Computed values

Within r2SCAN+U, NpTl4O5 (I4/m) is found to have an electrons per atom (filled shells, Tl 6s) of 1.7, a band centre from the valence band top (filled shells, Tl 6s) of -3.79 eV, an electrons per atom (filled shells, Tl 6p) of 0.7, a band centre from the valence band top (filled shells, Tl 6p) of -3.26 eV, an electrons per atom (filled shells, Np 6d) of 1.7 and a band centre from the valence band top (filled shells, Np 6d) of -4.13 eV.
Within DFT-r2SCAN, Ga4InCu3Ca2 (P-4m2) is found to have a unscreened plasma energy of free electrons of 5.93 eV, a least unscreened plasma energy over polarisations of 5.25 eV, a lowest plasmon of 12.92 eV, a plasmonic quality −ε1/ε2 at 633 nm of 0.61, a sunlight absorbed by an opaque piece of 31 % and a daylight through a 10 nm film of 33 %.
Within PET-OMAD-S (machine-learned potential), an Au-for-Zn substitution (site 2 of 2) in ZnRh3 (R-3m) (1-in-9 replacement) is found to have a substitution energy of 1.22 eV.
cubic ZrC was studied in vdW-DF2, where its elastic constant C33 equals 399 GPa, its elastic constant C44 equals 146 GPa and its elastic constant C66 equals 146 GPa. In the lab, it shows a C44 of 159.3 GPa (single crystal, 298 K, carbon-deficient, ZrC0.89 to ZrC0.94).
Within DFT-PBEsol, neutral antisite Co on the Ti sublattice in GaCoMnTi (F-43m) (supercell size: 32 atoms) is found to have a density of states within about 0.4 eV of the Fermi level of 1.053 states/eV per atom, a spin polarisation near the Fermi level of -47.92 %, a net spin moment of the cell of 6.853 μB and a largest spin moment on one atom of 1.024 μB.
Within DFT-r2SCAN, MoTi2Ge2 (P4/mbm) is found to have a plasma frequency of 2.20 eV, a rms Fermi velocity of 2.99 ×10⁵ m/s, a resistivity times mean free path of 32.1 ×10⁻¹⁶ Ω m², a lowest plasma frequency of 2.18 eV, a highest plasma frequency of 2.22 eV and a resistivity times mean free path along best axis of 30.3 ×10⁻¹⁶ Ω m².
Within DFT-PBEsol, ordered GeS0.2Te0.8 (C2/m) is found to have a bulk modulus of 58 GPa.
alpha-HgS was studied in DFT-PBEsol (remark: doubtful), where its static permittivity equals 22.3. Measurements on it find a static permittivity of 20 (cinnabar, at 1 MHz).
CaCu3Ga2Ru2O12 (C2/m) was studied in DFT-r2SCAN, where its magnetisation equals 0.17 T.
Within DFT-r2SCAN, YAsTe (Pnma) (gap: own, wavelength: 589, thickness: 500) is found to have a calculated height of the onset of absorption above the band gap of 0.03 eV, a calculated Kane energy of the transition across the least direct gap of 1.18 eV, a refractive index at 589 nm of 4.39 and a birefringence at 589 nm of 1.076.
Within r2SCAN+U, Fe4MnCuO8 (F-43m) is found to have an electrons per atom (filled shells, Cu 3d) of 9.3, an electrons per atom (filled shells, Mn 3d) of 5.2 and an electrons per atom (filled shells, Fe 3d) of 5.7.
CsRbTl2Cl8 (I-4) was studied in r2SCAN+rVV10, where its electron mass (in the ab plane) equals 0.85 m_e and its electron mass (along c) equals 0.99 m_e.
Within rev-vdW-DF2, SrClI (C2/m) (using the CaClI cell parameters) (remark: doubtful) is found to have a hole mass (harmonic mean over directions) of 0.981 m_e.
Within r2SCAN+U+rVV10, WLuO4 (P2/c) is found to have a largest atomic moment of 0.39 μB, a magnetisation of 0.00 T and a lead of parallel spins over the best other order of -2 meV per magnetic atom.
the Cu (111)/SrMoO4 (112) interface was studied in r2SCAN+rVV10 (remark: this method failed a lab check: a work of adhesion's change between two substrates), where its work of separation equals 0.72 J/m², its work of adhesion (at most twice the metal's surface energy) equals 0.72 J/m² and its contact angle equals 128 degrees.
Within DFT-r2SCAN, Cu2HgSiS4 (Pmn21) is found to have a mean static permittivity of 12.5, a mean polar phonon of 22 meV and a mean phonon of 27 meV.
Within DFT-r2SCAN, AlGaAs2 (110) with an YSb overlayer is found to have an interface energy of 0.60 J/m².
Within DFT-r2SCAN, Ga2Y3Si3 (Cmcm) is found to have an absorption of a small sphere in water (400 to 700 nm) of 15 μm²/μm³ and an absorption of a small sphere in water (700 to 1350 nm) of 5.4 μm²/μm³.
Within DFT-r2SCAN, Pd6Ag2B (Fm-3m) is found to have a volume of 14.8 Å³/atom.
an AgBTe2(103) slab (I-42d) was studied in DFT-r2SCAN, where its surface energy equals 0.33 J/m2.
Within a dielectric-dependent hybrid+SOC, the junction between SrZr0.25Sn0.75O3 and LaScO3 on a (001) LaScO3 substrate (remark: this method failed a lab check: barrier for electrons) is found to have an electron barrier from the first layer into the second of 1.396 eV.
MnTi5Sb2 (I4/mcm) was studied in DFT-r2SCAN, where its field gradient Vzz (Mn) equals -2.66 ×10²¹ V/m², its field gradient's asymmetry (Mn) equals 0.00, its quadrupole coupling size (Mn) equals 21.3 MHz, its highest NQR line (Mn) equals 6.38 MHz, its field gradient Vzz (Sb) equals 13.5 ×10²¹ V/m² and its field gradient's asymmetry (Sb) equals 0.93.
Within mBEEF, AgPdIn2Bi2 (F222) is found to have a density of states within about 0.2 eV of the Fermi level of 0.402 states/eV per atom.
VSmO4 (I4_1/a) was studied in DFT-r2SCAN, where its shear modulus equals 61.3 GPa, its Young's modulus equals 162 GPa, its Poisson ratio equals 0.32, its density equals 5.91 g/cm³, its hydrostatic bulk modulus equals 151 GPa and its universal anisotropy index equals 0.45. In the lab, VSmO4 (I41/a) shows a bulk modulus of 133 GPa (powder, high-pressure XRD in methanol-ethanol-water).